{"formula": "Al₆WTa", "sg": "Cmmm", "xc": "r2SCAN", "calculated bandgap energy [eV]": 0.00}
{"formula": "CoLiP₂O₇", "sg": "P1", "xc": "r²SCAN+U", "mass per unit volume [g/cm^3]": 3.49, "formation energy with respect to competing phases [meV per atom]": 9}
{"formula": "fcc scandium(II) hydride", "xc": "PBEsol", "bulk modulus B [GPa]": 103, "expt.": "bulk modulus 114 GPa"}
{"formula": "Nb₂TiBa₃O₁₀", "sg": "Cmcm", "xc": "r²SCAN, of the electrons alone, at long wavelengths", "RI": 2.259, "birefringence δ": 0.120}
{"formula": "CrNaPO₄", "sg": "I-4", "xc": "r²SCAN+U+rVV10", "remark": "the magnetic order is undecided", "net magnetization [μ_B/atom]": 0.57}
{"formula": "CrSi₂O₅", "sg": "Pmma", "xc": "r²SCAN+U", "mass per unit volume [g/cm^3]": 2.78, "formation energy with respect to competing phases [meV per atom]": 58}
{"formula": "zinc-blende aluminium antimonide", "xc": "PBEsol", "remark": "without LO-TO splitting", "highest-frequency Γ mode without LO–TO splitting [cm⁻¹]": 312, "expt.": "highest zone-centre phonon 319 cm⁻¹ (infrared reststrahlen reflectivity)"}
{"formula": "L12 Ni₃Ti", "sg": "Pm-3m", "xc": "r2SCAN", "bulk modulus B [GPa]": 213}